The first ionization energy of the gold atom is 9.23 eV. In the gas phase, mercury has a first ionization energy of 10.44 eV as a free atom. The first ionization energy of thallium is 6.11 eV. Tables give the first ionization energy of lead as 7.42 eV. The measured first ionization energy of bismuth is 7.29 eV. What is the first ionization energy of polonium? It is 8.42 eV.